Laboratory data

## Sr3V2O8 (R-3m, hexagonal axes, Z = 3, powder, 295 K, X-ray diffraction)
Experimental results
volume of the conventional unit cell: 550.2 Å³

## K2MgH4 (I4/mmm, 14 atoms per cell, diffraction)
Experimental results
volume of the conventional unit cell: 221.4 Å³

## LuB6 (cubic, CsCl type, Pm-3m, 7 atoms per cell)
Experimental results
volume of the conventional unit cell: 69.93 Å³

## NiSi (Pnma, 8 atoms per cell, powder, X-ray diffraction)
Experimental results
volume of the conventional unit cell: 96.61 Å³

## CrSb (P63/mmc, Z = 2, diffraction)
Experimental results
volume of the conventional unit cell: 79.5 Å³

## CeFe4Sb12 (filled skutterudite, Im-3, Z = 2, polycrystal, 5.5e+21 carriers per cm³, 298 K)
Experimental results
volume of the conventional unit cell: 765.1 Å³

## ThN (NaCl type, Fm-3m, 8 atoms per cell)
Experimental results
volume of the conventional unit cell: 137.4 Å³

## C8H20ClCrNO3 (C2, Z = 4, 296 K, diffraction)
Experimental results
volume of the conventional unit cell: 1255 Å³

## Co2Zr (C15, Fd-3m, 24 atoms per cell)
Experimental results
volume of the conventional unit cell: 332.7 Å³

## Ca2IrO4 (P-62m, 21 atoms per cell, diffraction)
Experimental results
volume of the conventional unit cell: 245.7 Å³

## LuP5O14 (C2/c, Z = 8, 298 K, diffraction)
Experimental results
volume of the conventional unit cell: 2004 Å³

## BaLa2MnS5 (I4/mcm, Z = 4, diffraction)
Experimental results
volume of the conventional unit cell: 886.1 Å³

## Ba2PI (anti-α-NaFeO2 type, R-3m, hexagonal axes, Z = 3)
Experimental results
volume of the conventional unit cell: 468.3 Å³

## Fe12PbO19 (P63/mmc, 64 atoms per cell, diffraction)
Experimental results
volume of the conventional unit cell: 688.6 Å³

## PtC5N3H9I2 (Pca21, 80 atoms per cell, 150 K, diffraction)
Experimental results
volume of the conventional unit cell: 1016 Å³

## C6H8O2N2S (P-1, 76 atoms per cell, 293 K, diffraction)
Experimental results
volume of the conventional unit cell: 759.2 Å³

## Ca5(PO4)3Cl (chlorapatite, hexagonal, P63/m, 42 atoms per cell)
Experimental results
volume of the conventional unit cell: 544.8 Å³

## NbFeSb (half-Heusler, F-43m, Z = 4, ceramic)
Experimental results
volume of the conventional unit cell: 210.6 Å³

## Ge4PbO9 (P321, Z = 3, diffraction)
Experimental results
volume of the conventional unit cell: 536.8 Å³

## YMnO3 (hexagonal, P63cm, Z = 6)
Experimental results
volume of the conventional unit cell: 374.5 Å³

## C9H11CuI2N2 (P42, 100 atoms per cell, 223 K, diffraction)
Experimental results
volume of the conventional unit cell: 1308 Å³

## SrO2 (C11, CaC2 type, I4/mmm, Z = 2)
Experimental results
volume of the conventional unit cell: 82.08 Å³

## Al (fcc, Fm-3m, 4 atoms per cell)
Experimental results
volume of the conventional unit cell: 64.96 Å³

## MgH24Cl2O12 (P21/c, 78 atoms per cell, 150 K, diffraction)
Experimental results
volume of the conventional unit cell: 833.3 Å³

## CeTl5Cu2N12O24 (Pn-3, Z = 2, diffraction)
Experimental results
volume of the conventional unit cell: 1256 Å³

## SmCo12B6 (SrNi12B6 type, R-3m, hexagonal axes, 57 atoms per cell)
Experimental results
volume of the conventional unit cell: 579.2 Å³

## BP (zincblende, F-43m, 8 atoms per cell, 77 K)
Experimental results
volume of the conventional unit cell: 93.42 Å³

## Zn4B6SO12 (I-43m, 46 atoms per cell, 260 K, diffraction)
Experimental results
volume of the conventional unit cell: 445.4 Å³

## CsLiP2O6 (Fdd2, 320 atoms per cell, 296 K, diffraction)
Experimental results
volume of the conventional unit cell: 4861 Å³

## KHC3O2 (P21/c, Z = 4, 293 K, diffraction)
Experimental results
volume of the conventional unit cell: 358.5 Å³

## Ca5FePb3 (P63/mcm, 18 atoms per cell)
Experimental results
volume of the conventional unit cell: 531.3 Å³

## TbScO3 (orthorhombic perovskite, Pnma, 20 atoms per cell, single crystal, Pbnm setting)
Experimental results
volume of the conventional unit cell: 247.1 Å³